Simulation summary

Compound  Symmetry  Case  Functional  Remark  Result  expt.
Zr$_2$SnPtSe$_8$ (zirconium tin platinum selenide)  P3m1  sulfur on the selenium site (SSe) (site 3 of 8), 1 out of 32  HSE06+D3(BJ)  -  theoretical largest energy gap near the Fermi level 0.209 eV; theoretical HOMO-LUMO gap 0.209 eV  -
α-germanium telluride  R3m  -  DD-RSH-CAM  -  theoretical largest energy gap near the Fermi level 0.591 eV; theoretical HOMO-LUMO gap 0.591 eV  band gap 0.6 eV (distorted rock salt)
CuF$_6$Ge  P$\bar{1}$  neutral copper-on-germanium antisite defect (CuGe), supercell size: 32 atoms  HISS  doubtful  theoretical largest energy gap near the Fermi level 2.715 eV  -
tausonite (strontium titanate)  -  -  rSCAN  -  theoretical largest energy gap near the Fermi level 2.235 eV; theoretical HOMO-LUMO gap 2.235 eV  band gap 3.2 eV (powder, photoelectrochemical photocurrent spectrum)
silver(III) oxide  Fdd2  selenium on the silver site (SeAg), dopant: Se, 12.5%  r²SCAN+D4  -  theoretical largest energy gap near the Fermi level 0.266 eV; theoretical HOMO-LUMO gap 0.000 eV  -
Ca$_2$NbN$_3$ (calcium niobium nitride)  Cmc2$_1$  -  HSE  -  theoretical largest energy gap near the Fermi level 3.938 eV; theoretical HOMO-LUMO gap 3.938 eV  -
alpha-silver gallium oxide  -  -  M05-2X  -  theoretical largest energy gap near the Fermi level 5.733 eV; theoretical HOMO-LUMO gap 5.733 eV  band gap 2.5 eV (3-layer polytype, powder, diffuse reflectance)
AsFO  Pna2$_1$  -  BEEF-vdW  -  theoretical largest energy gap near the Fermi level 4.121 eV; theoretical HOMO-LUMO gap 4.121 eV  -
Cl$_4$F$_2$PdRb$_2$  C2/m  -  RS-DDH  -  theoretical largest energy gap near the Fermi level 3.772 eV; theoretical HOMO-LUMO gap 3.772 eV  -
BN  P-6m2  Au substituting for B (site 1 of 2), 12.5% Au  DSH  -  theoretical largest energy gap near the Fermi level 1.778 eV; theoretical HOMO-LUMO gap 0.000 eV  undoped BN (P-6m2): optical gap 6.04 eV (deep-UV cryogenic micro-photoluminescence of the exciton)
Pb5S2SeTe2  C2/m  neutral Se-on-Pb antisite (next to 2 S, 1 Se and 3 Te), 30-atom cell  r²SCAN  -  theoretical largest energy gap near the Fermi level 0.394 eV; theoretical HOMO-LUMO gap 0.394 eV  -
SnGe6STe6  Cm  -  optPBE-vdW  -  theoretical largest energy gap near the Fermi level 0.482 eV; theoretical HOMO-LUMO gap 0.482 eV  -
silver sulfite  P2$_1$/c  gallium on the sulfur site (GaS), 1 out of 8  HSE  -  theoretical largest energy gap near the Fermi level 1.770 eV; theoretical HOMO-LUMO gap 0.651 eV; total magnetization of the cell 0.999 μB; highest spin moment of any atom 0.291 μB  undoped Ag2SO3 (P21/c): optical gap 3.31 eV (powder, UV-vis diffuse reflectance)
intermetallic Na$_2$AuBi  Cmcm  -  GGA-PBEsol  -  theoretical largest energy gap near the Fermi level 0.231 eV; theoretical HOMO-LUMO gap 0.231 eV  -
MgCdS$_2$ (magnesium cadmium sulfide)  P$\bar{4}$m2  neutral vacancy on the sulfur sublattice (VS), supercell size: 32 atoms  r²SCAN  -  theoretical largest energy gap near the Fermi level 2.510 eV; theoretical HOMO-LUMO gap 2.510 eV  -
BaMnF4  Cmc21  Fe substituting for Mn, 1 in 4  HSE  not the ground state  theoretical largest energy gap near the Fermi level 3.686 eV; theoretical HOMO-LUMO gap 3.686 eV; total magnetization of the cell 19 μB; highest spin moment of any atom 4.424 μB  -
Ta2SnO6  C2/c  Fe substituting for Sn, 1 in 4  GGA-PBEsol  doubtful  theoretical largest energy gap near the Fermi level 0.664 eV  -
CrVO4-type indium vanadate  -  -  HSE  -  theoretical largest energy gap near the Fermi level 4.833 eV; theoretical HOMO-LUMO gap 4.833 eV  -
kagome-staircase nickel orthovanadate  -  palladium on the nickel site (Pd$_{\mathrm{Ni}}$) (site 1 of 2), 1 out of 6  HSE  doubtful: the run may have ended in a false, metastable or unconverged electronic or spin state  theoretical largest energy gap near the Fermi level 1.482 eV; theoretical HOMO-LUMO gap 1.482 eV; total magnetization of the cell 10 μB  undoped Ni3V2O8 (Kagome staircase, Cmce): band gap 2.29 eV (single crystal, 300 K, optical absorption)
K2PdF3Cl  Amm2  neutral Cl-on-Pd antisite, 28-atom cell  HSE  -  theoretical largest energy gap near the Fermi level 2.489 eV; theoretical HOMO-LUMO gap 0.085 eV; total magnetization of the cell 1 μB; highest spin moment of any atom 0.205 μB  -
post-perovskite MgGeO3  Cmcm  -  HSE  -  theoretical largest energy gap near the Fermi level 4.746 eV; theoretical HOMO-LUMO gap 4.746 eV  MgGeO3 (Pbca): optical gap 5.68 eV (polycrystal, 295 K, diffuse reflectance)
CdZn3Se2Te2  Amm2  -  HSE  -  theoretical largest energy gap near the Fermi level 1.569 eV; theoretical HOMO-LUMO gap 1.569 eV  -
B$_2$F$_8$V  C2/m  neutral vacancy on the fluorine sublattice (v$_{\mathrm{F}}$) (site 1 of 3), supercell size: 33 atoms  HSE06+D3(BJ)  -  theoretical largest energy gap near the Fermi level 3.488 eV; theoretical HOMO-LUMO gap 3.488 eV; total magnetization of the cell 10 μB; highest spin moment of any atom 2.586 μB  -
FrK2F3  P-3m1  Cl substituting for F (next to 6 K), 16.7% Cl  HSE12s  -  theoretical largest energy gap near the Fermi level 5.791 eV; theoretical HOMO-LUMO gap 5.791 eV  -
Al8NP7  P-4m2  neutral P interstitial, 64-atom cell  HSE  -  theoretical largest energy gap near the Fermi level 1.461 eV; theoretical HOMO-LUMO gap 0.000 eV  -
SrSn$_4$Se$_5$ (strontium tin selenide)  C2/m  phosphorus on the selenium site (PSe) (site 2 of 3), 1 out of 15  r²SCAN  doubtful: the cells may differ in a second way, such as a distortion that only some of them made, so their differences needn't come from the stated change  theoretical largest energy gap near the Fermi level 0.389 eV  -
FrK$_3$Cl$_4$ (francium potassium chloride)  Cmmm  barium on the potassium site (BaK) (site 1 of 2), 1 out of 12  r²SCAN  -  theoretical largest energy gap near the Fermi level 5.138 eV; theoretical HOMO-LUMO gap 0.000 eV  -
Al$_2$BaS$_2$Se$_2$  Cccm  -  HSE  -  theoretical largest energy gap near the Fermi level 4.314 eV; theoretical HOMO-LUMO gap 4.314 eV  -
AgAlSe$_4$Si  I$\bar{4}$  -  r²SCAN  -  theoretical largest energy gap near the Fermi level 2.320 eV; theoretical HOMO-LUMO gap 2.320 eV  -
Ga6P5As  P31m  -  DFT-LDA  -  theoretical largest energy gap near the Fermi level 1.055 eV; theoretical HOMO-LUMO gap 1.055 eV  -
K$_3$AlO$_3$ (potassium aluminum oxide)  C2/m  -  HSE  -  theoretical largest energy gap near the Fermi level 4.525 eV; theoretical HOMO-LUMO gap 4.525 eV  -
AlCrMnO$_4$ spinel  Imma  neutral vacancy on the aluminum sublattice (VAl), supercell size: 28 atoms  DD-r²SCANH  -  theoretical largest energy gap near the Fermi level 2.024 eV; theoretical HOMO-LUMO gap 0.648 eV; total magnetization of the cell 11 μB; highest spin moment of any atom 4.220 μB  -